| Compound | Symmetry | System | experimental value | Functional | Remark | Result |
|---|---|---|---|---|---|---|
| AcFrO₂ | P6₃/mmc, no. 194 | - | - | DFT (r2SCAN) | - | electron mass (in the ab plane) 0.29 m_e; electron mass (along c) 0.54 m_e |
| stannite-type HgCu₂SiTe₄ | - | - | - | r2SCAN+rVV10 | - | elongation of the equilibrium shape 1; flatness of the equilibrium shape 1.15; share of the equilibrium shape on its main form of face 36 %; mean surface energy of the equilibrium shape 0.50 J/m²; formation energy of a 5 nm particle -0.019 eV per atom; sphericity of the equilibrium shape 0.95 |
| KVS₂O₈ | C2/m, no. 12 | at 300 K | - | r2SCAN+U | - | frequency below which heat is carried (90%) 377 cm-1 |
| AgVTeO6 | P-31c | - | - | DFT (r2SCAN) | - | energy above hull 36 meV/atom; cohesive energy 4.39 eV/atom; density 5.61 g/cm³; formation energy with spin-orbit coupling -1.400 eV/atom |
| IrMnTi₂ | P4/mmm, no. 123 | - | - | DFT (r2SCAN) | metallic, and in good metals electrons carry most of the heat | bulk over shear modulus 1.89; longitudinal sound speed 6.14 km/s; transverse sound speed 3.42 km/s; mean sound speed 3.81 km/s; Debye temperature 471 K; minimum lattice thermal conductivity 1.2 W/(m K) |
| Sc₅As₃ | P6₃/mcm, no. 193 | - | - | DFT (r2SCAN) | - | nearest neighbours (Sc–As) 2.68 Å; nearest neighbours (Sc–Sc) 2.84 Å |
| HfO2 | P21/c | Mg migration by the vacancy mechanism, monoclinic, on Hf's site, paired with a vacancy of Hf, charge -6 | - | hybrid DFT (HSE06) | The guest and the vacancy have formal charges of one sign, so they may repel, and be kept together only by the definition | migration barrier (along [0 0 1]) 2.13 eV; top of the highest hop in which the guest moves 1.82 eV |
| Pnnm Ti2Se(100) on Fm-3m KI(100) | - | - | - | r2SCAN+rVV10 | this method failed a lab check: work of separation | work of separation 0.52 J/m² |
| TaTlO₃ | P4₁2₁2, no. 92 | - | - | hybrid DFT (HSE06) | - | calculated least direct gap 1.68 eV |
| BaGeAs | P6̄m2, no. 187 | - | - | r2SCAN+rVV10 | - | nearest neighbours (Ge–As) 2.65 Å; nearest neighbours (Ba–Ge) 3.55 Å |
| monoclinic Cu₆Sn₅(001) on tetragonal CoPt(100) | - | - | - | r2SCAN+rVV10 | - | work of separation 3.50 J/m²; shortest distance across 2.51 Å; contact potential -0.23 eV |
| TlYSi2O6 | C2/c | - | - | r2SCAN + spin-orbit coupling | - | r2SCAN gap with the coupling 4.42 eV |
| TiLa₂O₅ | Pnma, no. 62 | - | volume = 15.32 Å³/atom (diffraction) | hybrid DFT (HSE06) | - | volume 15.4 Å³ per atom |
| CaCu3Cr2Sb2O12 | Pn-3 | - | - | r2SCAN+U | - | mean Bader basin volume (Ca) 11.1 Å³; mean Bader basin volume (Cu) 9.7 Å³; mean Bader basin volume (Cr) 7.6 Å³; mean Bader basin volume (Sb) 8.6 Å³; mean Bader basin volume (O) 11.3 Å³ |
| Ti6NiS2 | P-62m | - | - | DFT (r2SCAN) | - | density 5.222 g/cm³; mean distance to the nearest neighbour 2.500 Å; lattice constant a 6.694 Å; lattice constant c 3.360 Å; mean distance from the Ni site to its 6 nearest neighbours 2.393 Å |
| caesium dichloroiodide (CsICl₂) | R3̄m, no. 166 | conduction electrons | - | HSE06 + spin-orbit coupling | - | Seebeck coefficient at 900 K (doping 1e+18 per cm³) -792 μV/K; Seebeck coefficient at 900 K (doping 1e+19 per cm³) -593 μV/K; Seebeck coefficient at 900 K (doping 1e+20 per cm³) -395 μV/K; Seebeck coefficient at 900 K (doping 1e+21 per cm³) -201 μV/K |